Calculated properties

Within TM, ZrNi2Si2 in I4/mmm (+2% biaxial strain in the (001) plane) is found to have a volume per atom of 14 Å³ per atom. As measured, unstrained ZrNi2Si2 (I4/mmm) has a volume of 13.61 Å³/atom (diffraction). monoclinic Cr3Mn3Sb2O16 in Cm was studied in r2SCAN+U, where its average Mn Bader charge equals 2.00 e, its average Cr Bader charge equals 1.95 e, its average Sb Bader charge equals 3.05 e and its average O Bader charge equals -1.12 e. TiO2(100) (P4_2/mnm) covered by AgYTe2(100), lattice match 2 was studied in r2SCAN+rVV10 with HSE06 band edges, where its valence band step from the substrate to the film equals 2.91 eV and its conduction band step from the substrate to the film equals 0.969 eV. Within LDA, a (100)-oriented surface of monoclinic Nb3Ni5Sb5 (niobium nickel antimonide) in C2 (slab thickness = 9.2 Å) (remark: doubtful: the k-mesh, or the interpolation on it, may be too coarse) is found to have an E_vac − EF of 4.5 eV.